1. Pa2Pb2S7 in Imm2, #44: r²SCAN shifted to the HSE06 gap refractive index at 589 nm (along a) 4.26, refractive index at 589 nm (along b) 4.29, refractive index at 589 nm (along c) 3.93
2. WTeO6 in P21/c, #14: r²SCAN shifted to the HSE06 gap refractive index at 589 nm (at 11° from a) 2.31, refractive index at 589 nm (at 46° from c) 2.32, refractive index at 589 nm (along b) 2.33
3. Bi4O4I3Cl in Amm2: r²SCAN+rVV10 shifted to the HSE06 gap refractive index at 589 nm (along a) 2.82, refractive index at 589 nm (along b) 2.80, refractive index at 589 nm (along c) 2.55
4. ScCuNaCl6 in C2, #5: r²SCAN shifted to the HSE06 gap refractive index at 589 nm (at 43° from a) 1.72, refractive index at 589 nm (at 46° from c) 1.85, refractive index at 589 nm (along b) 1.88
5. PaHg3Se2Br6 in C2/m, #12: r²SCAN+rVV10 shifted to the HSE06 gap refractive index at 589 nm (nearly perpendicular to the ab plane) 2.15, refractive index at 589 nm (along b) 2.49, refractive index at 589 nm (at 5° from a) 3.54
6. AmBiO2Cl2 in P4mm, #99: r²SCAN shifted to the HSE06 gap refractive index at 589 nm (across c) 2.19, refractive index at 589 nm (along c) 2.08
7. SnSrBa in Pnma, #62: r²SCAN shifted to the HSE06 gap refractive index at 589 nm (along a) 3.38, refractive index at 589 nm (along b) 3.15, refractive index at 589 nm (along c) 4.18
8. Cs3Sc2CrTe6 in C2/m: r²SCAN+rVV10 shifted to the HSE06 gap refractive index at 589 nm (perpendicular to the ab plane) 2.98, refractive index at 589 nm (along a) 3.36, refractive index at 589 nm (along b) 3.40
9. Y2SmTl3Se6 in C2/m, #12: r²SCAN+rVV10 shifted to the HSE06 gap refractive index at 589 nm (along a) 2.94, refractive index at 589 nm (along b) 2.94, refractive index at 589 nm (perpendicular to the ab plane) 3.06
10. ZrMgK2Se4 in P2/m, #10: r²SCAN+rVV10 shifted to the HSE06 gap refractive index at 589 nm (along b) 2.53, refractive index at 589 nm (at 29° from c) 2.53, refractive index at 589 nm (at 12° from a) 2.94
11. ScLaO3 in R-3c, #167: r²SCAN shifted to the HSE06 gap refractive index at 589 nm (across c) 2.13, refractive index at 589 nm (along c) 2.04; vs measured: ScLaO3 (Pnma): refractive index = 2.15 (film, ellipsometry at 400 nm)
12. C20H14O10Zn in P-1, #2: r²SCAN+rVV10 shifted to the HSE06 gap refractive index at 589 nm (at 10° from b) 1.57, refractive index at 589 nm (at 29° from a) 1.93, refractive index at 589 nm (at 26° from c) 2.32
13. MnAcO2S in Cmcm, #63: r²SCAN shifted to the HSE06 gap refractive index at 589 nm (along a) 2.28, refractive index at 589 nm (along b) 2.18, refractive index at 589 nm (along c) 2.31
14. Sr2MnTeO6 in I4/m: r²SCAN+U shifted to the HSE06 gap refractive index at 589 nm (across c) 2.01, refractive index at 589 nm (along c) 2.05
15. C4H4N2 in P21/c, #14: r²SCAN+rVV10 shifted to the HSE06 gap refractive index at 589 nm (along b) 1.56, refractive index at 589 nm (at 49° from c) 1.86, refractive index at 589 nm (at 22° from a) 1.86
16. Ga2CoO4 in P4122, #91: r²SCAN+U shifted to the HSE06 gap refractive index at 589 nm (across c) 1.99, refractive index at 589 nm (along c) 2.00; vs measured: Ga2CoO4 (spinel, Fd-3m): refractive index = 1.999 (single crystal, at 600 nm, ellipsometry), refractive index = 2.212 (single crystal, at 300 nm, ellipsometry)
17. RhCdTeO6 in P-31c, #163: r²SCAN shifted to the HSE06 gap refractive index at 589 nm (across c) 2.12, refractive index at 589 nm (along c) 1.43
18. InAgTeS in Cc, #9: r²SCAN+rVV10 shifted to the HSE06 gap refractive index at 589 nm (at 24° from c) 3.07, refractive index at 589 nm (at 11° from a) 3.12, refractive index at 589 nm (along b) 3.15
19. Bi2ZnTiO6 in P4mm: r²SCAN shifted to the HSE06 gap + spin-orbit coupling refractive index at 589 nm (across c) 2.64, refractive index at 589 nm (along c) 2.41
20. ZnLaGeBr in R-3m, #166: r²SCAN+rVV10 shifted to the HSE06 gap refractive index at 589 nm (across c) 3.71, refractive index at 589 nm (along c) 4.48
21. PdSnB2O6 in P-1, #2: r²SCAN shifted to the HSE06 gap refractive index at 589 nm (at 54° from b) 1.82, refractive index at 589 nm (at 28° from c) 1.96, refractive index at 589 nm (at 21° from a) 2.09
22. C14H16CdN2O6S in C2/c, #15: r²SCAN+rVV10 shifted to the HSE06 gap refractive index at 589 nm (perpendicular to the ab plane) 1.61, refractive index at 589 nm (along b) 1.98, refractive index at 589 nm (along a) 2.14
23. Al6YSi18O2N30 in P1, #1: r²SCAN shifted to the HSE06 gap refractive index at 589 nm (along c) 0.97, refractive index at 589 nm (at 8° from b) 1.95, refractive index at 589 nm (nearly perpendicular to the bc plane) 2.01
24. Mo2VCsO8 in P-3m1, #164: r²SCAN+U shifted to the HSE06 gap refractive index at 589 nm (across c) 1.96, refractive index at 589 nm (along c) 1.92
25. AlFrPo2 in C2/c, #15: r²SCAN shifted to the HSE06 gap + spin-orbit coupling refractive index at 589 nm (perpendicular to the bc plane) 2.78, refractive index at 589 nm (along b) 3.05, refractive index at 589 nm (along c) 3.17
26. ThPb2F8 in C2/m, #12: r²SCAN+rVV10 shifted to the HSE06 gap refractive index at 589 nm (nearly perpendicular to the bc plane) 1.77, refractive index at 589 nm (along b) 1.78, refractive index at 589 nm (at 3° from c) 1.80
27. MoK2OCl5 in I4mm, #107: r²SCAN+U+rVV10 shifted to the HSE06 gap refractive index at 589 nm (across c) 1.92, refractive index at 589 nm (along c) 1.98
28. Ta2MnS6 in P-1, #2: r²SCAN+rVV10 shifted to the HSE06 gap refractive index at 589 nm (at 28° from b) 2.94, refractive index at 589 nm (at 44° from c) 3.55, refractive index at 589 nm (at 8° from a) 4.63
29. SrYbCN2Cl2 in Cm, #8: r²SCAN shifted to the HSE06 gap + spin-orbit coupling refractive index at 589 nm (at 25° from c) 1.88, refractive index at 589 nm (along b) 1.91, refractive index at 589 nm (at 17° from a) 2.13
30. PdAcNaO3 in Immm, #71: r²SCAN shifted to the HSE06 gap refractive index at 589 nm (along a) 2.63, refractive index at 589 nm (along b) 2.20, refractive index at 589 nm (along c) 2.43
31. SrCaSn in P-62m: r²SCAN shifted to the HSE06 gap refractive index at 589 nm (across c) 3.34, refractive index at 589 nm (along c) 3.97
32. CdAg5Cl12 in P-1, #2: r²SCAN+rVV10 shifted to the HSE06 gap refractive index at 589 nm (at 24° from b) 2.09, refractive index at 589 nm (at 35° from a) 2.35, refractive index at 589 nm (at 17° from c) 2.79